DFT results

compound  space group  case  measured  functional  remark  result
tetragonal Rb2PaPuO6  P4/mmm  -  -  HSE06  -  calculated direct band gap 2.66 eV
LiNi(SO4)F  P-1  at 300 K  -  r2SCAN+U  -  κ_L along a 3.0 W/mK; LTC along the b-axis 3.5 W/mK; c-axis phonon thermal conductivity k_ph 3.0 W/mK
orthorhombic CaCu2O3  Pmmn  (1 0 0) face, 8.1 Å film  -  SG4  -  surface ionization potential 4.04 eV
tetragonal IrNiSi  P42/mmc  -  -  MACE-MPA-0 (machine-learned potential)  -  lowest Γ-point phonon frequency excluding acoustic modes (imaginary reported as negative) 108.7 cm^-1
Zn2InGaO5  P63/mmc  at 600 K  -  r²SCAN  -  median MFP of heat-carrying phonons 47 nm; median heat-carrier speed 2.8 km s⁻¹; median lifetime of the phonons responsible for heat conduction 15 ps
rhombohedral YWN3  R3c  -3% uniaxial strain along [11-20]  -  r²SCAN  -  average strain perpendicular to the loading direction 1.372 %
cubic RhZn  Pm-3m  -  -  r²SCAN  -  bulk modulus 196 GPa
orthorhombic Mg6Rh5Cu  Immm  -  -  r²SCAN  -  shear modulus μ 59.5 GPa; Young's modulus E 153 GPa; Poisson ratio 0.29; theoretical density 6.79 g/cm³; bulk modulus (K) 119 GPa; elastic anisotropy index Aᵁ 0.52
AgCoO2  P63/mmc  C on O's site, site 4f at 1/3 2/3 0.16  -  r2SCAN with HSE06 band edges  further charges may be stable  d_FC (hole capture, initial charge state -1) 0.21 eV; average phonon energy for hole capture in charge state -1 32 meV; lower bound to the Huang-Rhys S factor for hole capture at a centre in charge state -1 6.7
monoclinic Cs2BaIn2Br6  C2/m  -  -  r2SCAN+rVV10  -  V_zz at the Cs nucleus -2.88 ×10²¹ V/m²; η of the EFG at Cs 0.65; magnitude of the Cs quadrupole coupling constant 0.238 MHz; highest ν_NQR(Cs) 0.049 MHz; V_zz at the Ba nucleus -5.58 ×10²¹ V/m²; η of the EFG at Ba 0.04
a-As42Se35Te23  -  -  -  r2SCAN+rVV10  a learned potential made the glass  optical dielectric constant 11.2; static relative permittivity 16.5
bilayer SnS2  -  -  -  r2SCAN+rVV10  this method failed a lab check: work of separation  separation energy per unit area 0.243 J m⁻²
rhombohedral Bi2Te3  R3m  at 300 K  -  r2SCAN+rVV10  -  frequency below which phonons contribute 50% of κ_L in 100 nm grains 31 cm^-1; frequency below which phonons contribute 90% of κ_L in 100 nm grains 102 cm^-1
tetragonal AgIn5Te8  P-42m  -  -  r2SCAN+rVV10  -  magnetic moment per atom 0.00 μB/atom
beta-HgS  -  -  volume = 25.05 Å³/atom (diffraction)  r²SCAN  -  V/N 26.2 A^3/atom
orthorhombic SrMgSi  Pnma  La dopant on a Sr site (LaSr)  -  HSE06  -  (0/+) defect level above the top of the valence band 0.35 eV; (0/+) defect level below the bottom of the conduction band 0.00 eV
tetragonal NaCaBN2  I-4m2  -  -  r²SCAN  -  E_form -1.04 eV per atom
cubic TaFe4Co  F-43m  -  -  r²SCAN  -  saturation magnetic polarisation J_s 1.54 T; spin polarization of the density of states at the Fermi level -60 %
orthorhombic GeSbS  Pnna  -  -  r2SCAN+rVV10  -  m*_DOS,h 2.5 m₀; effective density of states for holes at T = 300 K 1e+20 cm^-3; energy spacing of the two uppermost valence bands 0.00 eV
FeSn4  I4/mmm  -  -  r²SCAN  -  mean Bader atomic volume of iron 14.6 Å3; mean Bader atomic volume of tin 26.4 Å3
monoclinic Rb2AgAs3Se6  P21/c  Ag antisite on the As site (AgAs), site 4e at 0.28 0.09 0.65  -  r2SCAN+rVV10 with HSE06 band edges  -  number of unpaired electrons per defect of charge +1 1; number of unpaired electrons per defect of charge 0 0.00; number of unpaired electrons per defect of charge -1 1; number of unpaired electrons per defect of charge -2 0.00
triclinic BaTi6O13  P-1  -  -  r²SCAN  -  mean Bader atomic volume of barium 23.2 Å3; mean Bader atomic volume of titanium 6.9 Å3; mean Bader atomic volume of oxygen 12.7 Å3
rhombohedral BaSnTe2  R-3m  -  -  PBEsol  -  calculated electronic band gap 1.20 eV
RbAuTe  P63/mmc  -  -  HSE06  -  calculated electronic band gap 0.00 eV